DFT results

full matrix elements in PBEsol, on HSE06's bands gives wolframite-type MgWO4 (space group P2/c) (carriers: holes) a μp (full-matrix-element calculation) of 4 cm² V⁻¹ s⁻¹.

DFT-r2SCAN predicts that Cr3 Ir2 Rh1 (space group Imma) has an average Cr Bader charge of 0.91 e, an average Rh Bader charge of -0.73 e and an average Ir Bader charge of -0.99 e.

DFT-r2SCAN predicts that Ca1 Cu1 Ga4 Ni2 (space group R-3m) has a reflectivity at 450 nm of 44 %, a reflectivity at 550 nm of 50 %, a reflectivity at 633 nm of 49 % and a reflectivity at 650 nm of 51 %.

DFT-r2SCAN gives Cl1 In5 S5 (space group P21/m) an average volume per atom of 24.4 Å³ per atom. When it is measured, the volume is 23.65 Å³/atom (diffraction).

HISS+SOC gives Ca3 O8 Ta2 (space group C2/m) (in the Ca3V2O8 lattice) a computed smallest valence-to-conduction band gap at the same k-point of 6.759 eV.

DFT-r2SCAN predicts that Hf4 Ir3 Mo1 (space group I4/mmm) has an electronic density of states at the Fermi level N(EF) of 0.34 per eV per atom.

DFT-r2SCAN gives Lu4 O12 Zr3 (space group P-1) a total magnetic moment per atom of 0.00 μB/atom.

r2SCAN+rVV10 gives C1 Mo1 Nb1 (space group Fdd2) a shear modulus μ of 145 GPa and an E of 371 GPa.

DFT-r2SCAN gives Hf3Pt12Sn (space group P4/mmm) a per-atom electron population of the occupied Hf(5d) states of 2.9, a hafnium 5d band centre (filled states only, Fermi level at zero) of -4.19 eV, a per-atom electron population of the occupied Pt(5d) states of 9.0, a platinum 5d band centre (filled states only, Fermi level at zero) of -3.82 eV, a per-atom electron population of the occupied Sn(5s) states of 1.4 and a tin 5s band centre (filled states only, Fermi level at zero) of -8.44 eV.

DFT-r2SCAN predicts that Co4 Ni4 Rh1 (space group I4/mmm) has a real part of the dielectric function at 633 nm of -8.8 and an ε″(633 nm) of 25.

DFT-PBEsol predicts that Bi1 Lu1 O6 Ra2 (space group Fm-3m) has a minimum optical phonon frequency ω_min at the Γ point (imaginary modes negative) of 45.84 cm-1, a relative permittivity εr (electronic contribution, averaged over directions) of 5.325, a static refractive index n(0) averaged over directions of 2.308 and a double refraction (ne − no) of 0.000.

DFT-r2SCAN predicts that Ni2SbTe (space group Pbcm) has a per-atom electron population of the occupied Te(5s) states of 1.8, a tellurium 5s band centre (filled states only, Fermi level at zero) of -12.42 eV, a per-atom electron population of the occupied Te(5p) states of 4.3 and a tellurium 5p band centre (filled states only, Fermi level at zero) of -4.59 eV.

r2SCAN+U+rVV10 gives CeFeCl6 (space group C2/m) a total magnetic moment per atom of 0.00 μB/atom.

DFT-PBEsol predicts that Cu2 Mg6 Pd1 (space group P-3m1) has a B0 of 61 GPa.

PET-MAD-S 1.6 (machine-learned potential) predicts that CaCo2Si2 (space group I4/mmm) (+1.2% biaxial strain in the (001) plane) has a minimum optical phonon frequency ω_min at the Γ point (imaginary modes negative) of 206.6 cm-1.

DFT-r2SCAN predicts that Bi1 La1 Li2 S4 (space group P2/m) has a relative permittivity εr (electronic contribution, averaged over directions) of 6.764 and a static refractive index n(0) averaged over directions of 2.601.

DFT-r2SCAN predicts that La2Co2Ga (space group Immm) has an electronic density of states at the Fermi level N(EF) of 0.73 per eV per atom.

r2SCAN+rVV10 gives Ba1 I4 Tl2 (space group Cmmm) a convex hull distance ΔE_hull of 65 meV/atom, an energy of cohesion of 3.07 eV/atom, a mass density of 5.27 g/cm^3 and a heat of formation with spin-orbit effects included of -1.193 eV/atom.

DFT-r2SCAN predicts that Al4 La1 Pd1 (space group Cmcm) has a C11 of 169 GPa, a C12 of 41.3 GPa, a C13 of 65.1 GPa, a C22 of 166 GPa, a C23 of 44.8 GPa and a C33 of 142 GPa.

HSE06+SOC gives n-type carriers in As1 S3 Si1 (space group C2/m) a thermoelectric power (TEP) at room temperature with doping of 1e+18 per cubic centimetre of -547 μV K⁻¹, a thermoelectric power (TEP) at room temperature with doping of 1e+19 per cubic centimetre of -352 μV K⁻¹, a thermoelectric power (TEP) at room temperature with doping of 1e+20 per cubic centimetre of -179 μV K⁻¹ and a thermoelectric power (TEP) at room temperature with doping of 1e+21 per cubic centimetre of -54 μV K⁻¹.

r2SCAN+rVV10 predicts that the cubic YIr2(111)/tetragonal WSi2(110) interface has an interfacial work of separation of 3.98 J/m², a closest atomic contact across the interface of 2.38 Å and a work function of the film minus that of the substrate of -0.76 eV.

DFT-r2SCAN gives Pd1 Pt1 (space group P-6m2) a θD from elastic constants of 226.9 K.

optB86b-vdW predicts that L10 VPt has a minimum optical phonon frequency ω_min at the Γ point (imaginary modes negative) of 170.1 cm-1.

DFT-r2SCAN predicts that γ-Si3N4 (space group Fd-3m) has a mean on-site interatomic force constant (IFC) for Si of 472 N/m and a mean on-site interatomic force constant (IFC) for N of 423 N/m.